{"compound": "Sr5Sm2O8", "space_group": "P-3m1", "system": "compare: mixture", "method": "DFT-LDA", "remark": "4f levels left out", "LDA equilibrium volume [Å³/atom]": 16.22, "LDA formation energy [eV atom⁻¹]": -3.211}
{"compound": "CaFeF5", "space_group": "C2/c", "system": "compare: mixture", "method": "DFT-LDA", "LDA equilibrium volume [Å³/atom]": 13.70, "LDA formation energy [eV atom⁻¹]": -3.044, "LDA max. site moment [μB]": 3.76, "measured": "CaFeF5 (P21/c): volume = 14.11 Å³/atom (diffraction)"}